Computed values

Compound & Symmetry & experimental value & Method & Remark & Result \\
\hline
Fe2O(BO3) & Pmc21 & - & r2SCAN+U & - & energy separation to the next valence band of the same spin 0.00 eV \\
Tutton's salt K2Fe(SO4)2·6H2O & - & refractive index 1.476 (at 589 nm), size of the birefringence 0.021 (monoclinic Tutton's salt, single crystal, at 589 nm) & r2SCAN+U shifted to the HSE06 gap & - & long-wavelength refractive index 1.52; electronic contribution to the dielectric constant 2.31; index of refraction n for 589 nm light 1.53; optical anisotropy Δn in the long-wavelength limit 0.014; birefringence at a wavelength of 589 nm 0.014; V-number 74 \\
amorphous Hf51Zr29Lu12Si8 oxynitride with 29% N & - & - & r2SCAN+rVV10 & a learned potential made the glass & harmonic specific heat at 500 K 0.357 J/(g K); harmonic specific heat at 600 K 0.370 J/(g K) \\
YBi2TaO8 & Cmmm, #65 & - & r2SCAN meta-GGA & has imaginary modes; without LO-TO splitting & top zone-centre optical mode 735 1/cm \\
Cs2IrCl2F4 & I4/mmm & - & r2SCAN+rVV10 & - & number of electrons in occupied 5p states per Cs atom 6.0; Cs 5p-band center vs. VBM (occupied states) -6.95 eV; number of electrons in occupied 5d states per Ir atom 6.6; Ir 5d-band center vs. VBM (occupied states) -3.32 eV; number of electrons in occupied 3p states per Cl atom 5.5; Cl 3p-band center vs. VBM (occupied states) -2.41 eV \\
C14H8S2 & P21/c, #14 & volume 11.02 Å³/atom (123 K, diffraction) & DFT-LDA & - & average volume per atom 10.0 Å3/atom \\
Nd3Si2O8Cl & C2/c, #15 & - & r2SCAN meta-GGA & - & bulk modulus divided by modulus of rigidity 2.23; speed of longitudinal sound waves 5.85 km/s; speed of sound (transverse waves) 3.10 km/s; Debye sound velocity v_D 3.47 km/s; Debye temp. 427 K; κ_L,min 1.2 W m⁻¹ K⁻¹ \\
WMoSi2C4 & P3m1, #156 & - & SevenNet-0 (machine-learned potential) & - & average volume per atom 11.5 Å3/atom \\